Simulation summary

Bi5SbS3Te6, selenium-on-tellurium substitution (site 2 of 6) in a sheet, 1 in 12 by HSE12s → calculated maximum bandgap in the neighbourhood of the Fermi energy 1.144 eV, calculated E_gap (HOMO-LUMO) 1.144 eV
FeIn15Se16 (space group P3m1) by HSE06+D3(BJ) → calculated maximum bandgap in the neighbourhood of the Fermi energy 0.475 eV, calculated E_gap (HOMO-LUMO) 0.475 eV, maximum atom-resolved spin moment 3.729 μ_B
β-MgMoO4 (space group C2/m), Na substituting for Mg (site 1 of 2), 1 in 8 by DD-r2SCANH (remark: doubtful) → calculated maximum bandgap in the neighbourhood of the Fermi energy 3.552 eV; vs observed: MgMoO4 (C2/m): optical gap 4.97 eV (the energy at which the edge's Urbach tails converge, from 100 to 500 K, by optical absorption, on a single crystal)
BiAgCs2Br6 (space group Fm-3m), antimony-on-bismuth substitution, 1 in 4 by BLYP+D3 → calculated maximum bandgap in the neighbourhood of the Fermi energy 1.036 eV, calculated E_gap (HOMO-LUMO) 1.036 eV; vs observed: undoped BiAgCs2Br6 (elpasolite (double perovskite), Fm-3m): band gap 2.19 eV (powder, indirect)